{"formula": "Ti3Pt", "sg": "Pm-3n", "xc": "r2SCAN+rVV10", "density [g cm⁻³]": 8.90, "energy relative to competing phases [meV atom⁻¹]": -116, "crystal binding energy relative to isolated atoms [eV atom⁻¹]": 5.91, "D(EF) [per eV per atom]": 0.71}
{"formula": "α-zirconium tungstate", "xc": "r2SCAN meta-GGA", "pressure coefficient of the highest-frequency mode [cm-1/GPa]": 6.4, "γi of the highest-frequency mode": 0.62, "minimum mode Grüneisen parameter for frequencies at or above 50 cm-1": -8.5, "bulk modulus of elasticity [GPa]": 100, "experimental value": "bulk modulus = 74.5 GPa (alpha, cubic, 300 K, resonant ultrasound)"}
{"formula": "Ca3Zr3WN8", "sg": "R-3m", "xc": "r2SCAN meta-GGA", "distance to the convex hull [meV atom⁻¹]": 50, "crystal binding energy relative to isolated atoms [eV atom⁻¹]": 6.12, "density [g cm⁻³]": 5.64, "E_form (SOC) [eV atom⁻¹]": -1.480}
{"formula": "YAg", "sg": "Cmcm, No. 63", "xc": "AM05", "remark": "doubtful: it includes the strain energy of another functional's geometry", "enthalpy of formation [eV atom⁻¹]": -0.29, "experimental value": "YAg (Pm-3m): formation enthalpy = -53.6 kJ/mol"}
{"formula": "PtRhNiAl3", "sg": "P4mm, No. 99", "case": "-2.4% uniaxial strain along [110]", "xc": "DFT (PBEsol)", "near-Fermi-level density of states (DOS, window half-width ≈ 0.2 eV) [states/eV per atom]": 0.329}
{"formula": "HfCuAu", "sg": "P4/mmm, No. 123", "xc": "r2SCAN meta-GGA", "resistivity × MFP, worst axis [×10⁻¹⁶ Ω m²]": 39.2, "transport spin polarization [%]": 10}
{"formula": "Sc2ZrGa", "sg": "Pmmm, No. 47", "xc": "PET-OMat-S (machine-learned potential)", "lowest zone-centre optic mode frequency (negative when imaginary) [cm^-1]": 114.1}
{"formula": "WTeSe", "sg": "P-6m2", "xc": "HSE06 hybrid DFT", "computed direct band gap [eV]": 0.89, "computed energy gap including spin-orbit interaction [eV]": 0.57}
{"formula": "C12H13NO4S", "sg": "P-1", "xc": "r2SCAN+rVV10", "nitrogen electric field gradient (Vzz) [×10²¹ V/m²]": -7.97, "EFG asymmetry parameter η at the N site": 0.29, "magnitude of CQ(N) [MHz]": 3.94, "highest ν_NQR(N) [MHz]": 3.23, "sulfur electric field gradient (Vzz) [×10²¹ V/m²]": -2.21, "EFG asymmetry parameter η at the S site": 0.39}
{"formula": "MgSbO2F", "sg": "P21/m", "xc": "LDA (VWN)", "computed lowest direct band-gap energy E_dir [eV]": 3.701}
{"formula": "Pt6CuSn", "sg": "Fm-3m", "xc": "r2SCAN meta-GGA", "avg. Bader vol. (Pt) [Å³]": 16.7, "avg. Bader vol. (Cu) [Å³]": 10.5, "avg. Bader vol. (Sn) [Å³]": 12.7}
{"formula": "Ca7Sb8O27", "sg": "R3m", "xc": "HSE06 hybrid DFT", "computed band gap Eg [eV]": 0.80}